Calculated properties

Crystal	Space group	Case	Theory	Remark	Result	experiment
monoclinic HfO2	-	pair made of Y replacing Hf and a F interstitial defect (Y_Hf–F_i)	HSE06	Y_Hf–F_i(+1) can rearrange into a lower defect; Y_Hf–F_i(+1) is lower with its parts further apart; the host may rearrange around Y_Hf–F_i(+1); a lower state of Y_Hf–F_i(+1) may be missing; Y_Hf–F_i can rearrange into a lower defect	net spin moment at charge +1 1 Bohr magnetons	-
Pt2Ag5	C2/m	-	r2SCAN	-	unscreened plasma energy of the conduction electrons 5.33 eV; smallest principal Drude plasma energy ħω_p 4.98 eV; localized surface plasmon resonance quality factor −ε_1/ε_2 at 633 nm 0.54; absorptance averaged over the solar spectrum in the opaque limit 34 %; luminous transmittance of a 10 nm thick film 29 %; width of the photon-energy range with hyperbolic dispersion 0.00 eV	-
Cu2O (copper oxide)	Pn-3m, #224	pair made of Mg replacing Cu and an O-site vacancy (MgCu–VO)	r2SCAN	Mg_Cu–v_O(0) has rearranged away from the named sites	binding energy E_b for Mg_Cu (q = 0) + V_O (q = 0) → (Mg_Cu-V_O) (q = 0) (> 0 is attractive) 0.25 eV	-
Cu2Si (copper silicide)	P-62m, #189	-	r2SCAN	-	plasma frequency 4.98 eV; Fermi velocity v_F (rms) 7.17 ×10⁵ m/s; product of resistivity and mean free path 15.5 ×10⁻¹⁶ Ω m²; ω_p,min 4.87 eV; maximum Drude plasma frequency 5.19 eV; resistivity scaling figure of merit ρλ for the best axis 13.5 ×10⁻¹⁶ Ω m²	-
a-Si–La–O–N (27.3 at.% Si, 14.7 at.% La, 20.3 at.% O and 37.7 at.% N)	-	-	r2SCAN+rVV10	a learned potential made the glass	material density 4.44 g cm⁻³	-
V4ZrS10 (vanadium zirconium sulfide)	P-3m1, #164	-1% biaxial strain parallel to (0001)	PBEsol+DMFT	-	largest long-lived d-shell local moment in the paramagnetic state 0.581 Bohr magnetons; largest equal-time local magnetic moment of any d shell 1.860 Bohr magnetons; effective mass enhancement 1.520	-
Fr3HF2	P-3m1, #164	-	r2SCAN	-	E_f -1.91 eV/atom	-
CsMgScF6	Imma	-	r2SCAN	-	Mg–F nearest-neighbor distance 1.94 angstrom; Sc–F nearest-neighbor distance 1.99 angstrom; Cs–F nearest-neighbor distance 3.07 angstrom	-
AuGaS2	I-42d	-	r2SCAN	-	volume per atom 21.4 A^3/atom	-
Ni-Rh-Pd-Ga compound NiRhPdGa	F-43m, #216	-	PBEsol	-	net magnetic moment μ 0.20 μB per atom	-
Al4P3Sb	P3m1	on the lattice of Ga4P3Sb	GFN1-xTB (tight binding)	-	lowest Γ-point phonon frequency excluding acoustic modes (imaginary reported as negative) 38.86 cm-1	-
Cd3BO7P	Pna21, #33	-	r2SCAN	-	main component V_zz of the EFG tensor at B 2.71 ×10²¹ V/m²; EFG asymmetry parameter η at the B site 0.03; B quadrupolar coupling constant C_Q (absolute value) 2.66 MHz; highest B NQR frequency 1.33 MHz; main component V_zz of the EFG tensor at P 0.51 ×10²¹ V/m²; EFG asymmetry parameter η at the P site 0.44	-
Ta2Co2LaSr3O12	Pm, #6	-	HSE06	-	calculated band gap 1.97 eV	-
Cs2VF4 (cesium vanadium fluoride)	I4/mmm, #139	for T = 300 K	r2SCAN+U	-	heat-carrier mean free path (median) 27 nm; thermal-conductivity-weighted median phonon group velocity 2.0 km s⁻¹; median lifetime of heat-carrying phonons 12 ps	-
Li4ZnCl6 (lithium zinc chloride)	Cc, #9	-	r2SCAN	-	volume per atom 21.9 A^3/atom	-
Ag2BaGeSe3S	Cm, #8	-	r2SCAN and r2SCAN+rVV10	has imaginary modes	clamped-ion dielectric permittivity ε(∞) 6.90; refraction index 2.63; Δn 0.288; optical reflectivity at photon energies below E_g 0.201; α_el 32.3 Å³ per formula unit; max. polar LO freq. 393 cm-1	-
Y-Au-Bi compound Y3Au3Bi4	I-43d, #220	Fe replacing Y (FeY), growth conditions most conducive to defect formation	r2SCAN+rVV10 with HSE06 band edges	-	charge-state 0 formation energy (E_F at the VB maximum) 2.78 eV; charge-state -1 formation energy (E_F at the VB maximum) 2.80 eV; charge-state -2 formation energy (E_F at the VB maximum) 3.35 eV; charge-state -3 formation energy (E_F at the VB maximum) 4.64 eV	-
Sr2MgPt3Sb4 (strontium magnesium platinum antimonide)	P-4m2, #115	-	r2SCAN	-	Im ε_inter at ħω = 3 eV 10; Im ε_inter at ħω = 5 eV 7.6	-
Ba3V4O13	C2/c	-	r2SCAN	-	volume per atom 16.9 A^3/atom	volume 16.68 Å³/atom (diffraction)
BeGeN2	Pna21, #33	free holes	r2SCAN + spin-orbit coupling	-	S (600 K, doping 1e+18 cm⁻³) 696 μV K⁻¹; S (600 K, doping 1e+19 cm⁻³) 499 μV K⁻¹; S (600 K, doping 1e+20 cm⁻³) 307 μV K⁻¹; S (600 K, doping 1e+21 cm⁻³) 140 μV K⁻¹	-
P6422 TaSi2(10-10) on I41/amd YVO4(100)	-	-	r2SCAN+rVV10	this method failed a lab check: work of separation	ideal work of separation (W_sep) 1.56 J m-2	-
MnScSe3	R-3	-	r2SCAN	-	bulk modulus B 66 GPa	-
Y2GeBr2	P-3m1, #164	-	r2SCAN+rVV10	-	Y–Ge nearest-neighbor distance 2.86 angstrom; Y–Br nearest-neighbor distance 2.95 angstrom	-
GeAs2Te4	R-3m, #166	In replacing Ge (InGe), 1 of 4 replaced	rVV10	-	substitution energy E_sub -0.27 eV	-
BiCo2F9 (bismuth cobalt fluoride)	C2, #5	-	r2SCAN+U	-	bulk modulus B 24 GPa	-
TaVI6 (tantalum vanadium iodide)	P-31m, #162	-	r2SCAN+U+rVV10	-	effective valence band density of states (300 K) 3.7e+19 cm^-3; ΔE to next VB (same spin) 1.57 eV; depth of the opposite-spin valence-band top below the VBM 0.85 eV	-
Ta4GaAlB2 (tantalum gallium aluminum boride)	P-6m2, #187	-	r2SCAN	-	Ta–B nearest-neighbor distance 2.22 angstrom; Ta–Ga nearest-neighbor distance 2.81 angstrom; Ta–Al nearest-neighbor distance 2.86 angstrom	-
DyAuGe	P63mc	-	r2SCAN + spin-orbit coupling	The undoped crystal's own electrons and holes change the coefficient by 10 μV/K or more up to 10²⁰ per cm³ at 300 K, up to 10²⁰ at 600 K and up to 10²⁰ at 900 K, and the second set's often at heavier doping and lower temperature too. Those values, of which some even have their sign reversed, hang on the overlap, and on giving electrons and holes the same relaxation time. r2SCAN can close a real gap. In the DFT code and without spin-orbit coupling, HSE06 gives these bands no gap	intrinsic carrier conc. (T = 300 K) 1.6e+20 cm^-3; intrinsic carrier conc. (T = 600 K) 2.2e+20 cm^-3; intrinsic carrier conc. (T = 900 K) 3.1e+20 cm^-3	-
CaY2Te4	P2/m	-	HSE06 with spin-orbit coupling	-	calculated band gap 0.91 eV	-
InAsTe3	P21/c, #14	-	r2SCAN	-	calculated band gap 0.86 eV	-
Y2CoGa3	Cm	-	PET-OMat-S (machine-learned potential)	-	bulk modulus B 79 GPa	-
Tl3S2 (thallium sulfide)	P21, #4	-	r2SCAN+rVV10	-	D_calc 7.84 g cm⁻³; formation energy ΔE_cp relative to the most competing phases 51 meV per atom; E_coh per atom 2.96 eV/atom	-